{"formula": "rock-salt CsF", "sg": "Fm-3m", "xc": "PET-OMAD-S (machine-learned potential)", "volume [Å³/atom]": 26.3, "experiment": "volume 27.11 Å³/atom (diffraction)"}
{"formula": "Mn2(CO3)(SO3)", "sg": "Pmc2_1", "xc": "r2SCAN+U", "volume [Å³/atom]": 11.3}
{"formula": "CsAuBrCl2", "sg": "I4/mcm", "xc": "r2SCAN+rVV10", "D_calc [g/cm3]": 5.24, "ΔE vs. competing phases [meV atom⁻¹]": -1, "cohesion energy [eV atom⁻¹]": 2.96, "DOS at EF [per eV per atom]": 0.07}
{"formula": "Y2ZnCu", "sg": "Fm-3m", "xc": "DFT (PBE)", "ΘD (elastic) [K]": 278.7, "excess enthalpy over a mechanical mixture of Pm-3m YZn and Pm-3m YCu [meV atom⁻¹]": 9.823}
{"formula": "ZrSnSe4", "sg": "Cmc2_1", "xc": "r2SCAN+rVV10", "wavenumber of the lowest optical phonon at the Γ point [1/cm]": 28, "maximum zone-center phonon frequency with LO-TO splitting [1/cm]": 302}
{"formula": "Be4IBrF6", "sg": "Cm", "xc": "DFT (PBE)", "volume [Å³/atom]": 18.7}
{"formula": "MgHfNi2Bi2", "sg": "P-4m2", "xc": "r2SCAN with spin-orbit coupling", "E_inv (r2SCAN, negative for inverted bands) [eV]": 0.37}
{"formula": "Na3WN3", "sg": "Cc", "case": "+0.5% biaxial strain in the (010) plane", "xc": "PBE0@PBE", "calculated minimum direct energy gap [eV]": 3.499}
{"formula": "CeGdSc2O6", "sg": "Pmc2_1", "xc": "r2SCAN+U", "formation energy per atom [eV atom⁻¹]": -3.90}
{"formula": "zinc blende gallium(III) phosphide", "sg": "F-43m", "xc": "PET-OMAD-S (machine-learned potential)", "VRH shear modulus G [GPa]": 44.77, "modulus of elasticity (Hill average) [GPa]": 112.8, "C11 [GPa]": 118.6, "C12 [GPa]": 58.18, "C44 [GPa]": 58.27, "ω_max(Γ) of the simulation cell [1/cm]": 355.3, "experiment": "shear modulus 55.3 GPa (isotropic average of measured elastic constants), Young's modulus 142 GPa, C11 141.2 GPa (single crystal, 300 K), C12 62 GPa (zincblende, 300 K), C44 70.47 GPa (zincblende, single crystal, 300 K, n-type, 1-8e16 cm-3)"}
{"formula": "face-centered cubic platinum", "case": "biaxially strained by -1.5% in the (001) plane", "xc": "DFT-LDA", "in-plane ρλ product [10⁻¹⁶ Ω m²]": 3.409, "product of resistivity and electron mean free path along the c direction [10⁻¹⁶ Ω m²]": 3.506}
{"formula": "NiAs-type ZrTe", "sg": "P63/mmc", "xc": "r2SCAN+rVV10", "width of the hyperbolic energy window [eV]": 0.00, "C*": 3, "CIE 1976 lightness (L*)": 76, "a* (CIE 1976 L*a*b*)": 0.00, "color coordinate b*": 3, "lowest of the three principal plasma energies [eV]": 2.76}
{"formula": "Cd3HgS3Se", "sg": "P3m1", "xc": "Stillinger-Weber (force field)", "volume [Å³/atom]": 25.6}
{"formula": "GeSi2O6", "sg": "P31", "xc": "DFT (r2SCAN)", "remark": "without LO-TO splitting", "maximum zone-center phonon frequency (no LO-TO splitting) [1/cm]": 1154}
{"formula": "LiCoTaSe4", "sg": "R3m", "xc": "PBEsol with the coupling to phonons", "Sommerfeld coefficient [mJ/(mol K²)]": 17.48}
{"formula": "Mg2PtGa", "sg": "F-43m", "xc": "DFT (r2SCAN)", "volume [Å³/atom]": 16.0}
{"formula": "LiBrO4", "sg": "I-4", "xc": "DFT (r2SCAN)", "rigidity modulus [GPa]": 4, "Young modulus [GPa]": 10}
{"formula": "LaNi", "sg": "Cmcm", "xc": "DFT (r2SCAN)", "rigidity modulus [GPa]": 13, "Young modulus [GPa]": 36}
{"formula": "ZrTi2S6", "sg": "C2/m", "xc": "hybrid DFT (HSE06)", "calculated band gap [eV]": 1.00}
{"formula": "AlB2-type ThNi2", "case": "spin-unpolarized", "xc": "DFT (r2SCAN)", "volume [Å³/atom]": 18.1, "experiment": "ThNi2 (P6/mmm): volume 17.50 Å³/atom (diffraction)"}
{"formula": "LaPaO4", "sg": "I4_1/amd", "xc": "DFT (r2SCAN)", "magnetization M [Bohr magnetons per atom]": 0.00}
{"formula": "(001)-oriented iron monoboride surface", "sg": "Cmcm", "case": "5.9 Å thick layer", "xc": "DFT (PBE)", "magnetization M [Bohr magnetons per atom]": 0.78}
{"formula": "Y3AlO6", "sg": "R3", "xc": "HSE06@PBE", "calculated minimum direct energy gap [eV]": 6.479}
{"formula": "tetragonal spinel cadmium manganite", "xc": "DFT (r2SCAN)", "D_calc [g/cm3]": 5.70, "ΔE vs. competing phases [meV atom⁻¹]": -17, "cohesion energy [eV atom⁻¹]": 4.57}